Simulation summary

DD-r²SCANH with spin-orbit coupling run on LiBaF3 in Pm-3m finished: excess of the smallest direct bandgap over the fundamental bandgap at the DD-r2SCANH level = 0.00 eV
DFT-PBEsol run on rocksalt ScAs in Fm-3m, under 2 GPa pressure finished: volume per atom = 19.4 Å³/atom [experiment: ScAs (Fm-3m) at ambient pressure: volume = 20.39 Å³/atom (diffraction)]
DFT-PBEsol run on NbWCSi in Pmm2, arsenic substitutional on silicon (As_Si), site fraction 1/8 finished: lattice parameter a = 2.856 angstrom, unit-cell parameter b = 2.873 angstrom, lattice parameter c = 6.537 angstrom, average distance from the dopant site to its 10 nearest neighbors = 2.813 angstrom, relative change in mean atomic volume = 0.250 %
SCAN run on ilmenite-type MgGeO3 in R-3 (remark: doubtful: it includes the strain energy of another functional's geometry) finished: formation energy per atom = -2.41 eV atom⁻¹ [experiment: MgGeO3 (phase not stated): formation enthalpy = -1208.3 kJ/mol (298 K)]
DFT-PBE run on GdPt5 in P6/mmm finished: mass density = 16.90 g/cm^3, energy relative to competing phases = -55 meV/atom, crystal binding energy relative to isolated atoms = 5.92 eV atom⁻¹, N(EF) = 0.73 per eV per atom
DFT-PBEsol run on rocksalt CsI finished: Voigt–Reuss–Hill shear modulus = 4.47 GPa, modulus of elasticity (Hill average) = 11.69 GPa, elastic modulus C11 = 25.01 GPa, elastic modulus C12 = 2.61 GPa, elastic modulus C44 = 2.15 GPa, maximum zone-centre vibrational frequency of the computational cell = 64.89 cm^-1 [experiment: CsI (CsCl type, Pm-3m): shear modulus = 7.3 GPa; CsI (Pm-3m): Young's modulus = 18 GPa]
DFT-r2SCAN run on LiCrVF6 in R3 finished: volume per atom = 11.4 Å³/atom
DFT-r2SCAN run on Hf2Pd in I4/mmm, biaxially strained by +0.5% in the (001) plane finished: softest optical mode frequency at q = 0 (negative if unstable) = 111.5 cm^-1
PET-OMat-S (machine-learned potential) run on NbVC in P3m1 (remark: without LO-TO splitting) finished: highest-frequency Γ mode without LO–TO splitting = 614 cm^-1
DFT (LDA) run on InGaN2 in Pna21 finished: net magnetic moment μ = 0.00 μB/atom
HSEsol run on CsPd2AuSe4 in C2/m finished: calculated electronic band gap = 1.42 eV
r²SCAN+rVV10 run on TlNi2S3 in R-3m finished: formation energy per atom = -0.49 eV atom⁻¹